NbNi2Si2 [I4/mmm] was studied in RPA@r2SCAN, where its formation energy equals -0.50 eV/atom.

Cu2S3Sn [Cc] was studied in rVV10, where its formation energy equals -0.37 eV/atom. Experiment gives Cu2S3Sn (Cc) a formation enthalpy of -264 kJ/mol (from its formation enthalpy from sulphides).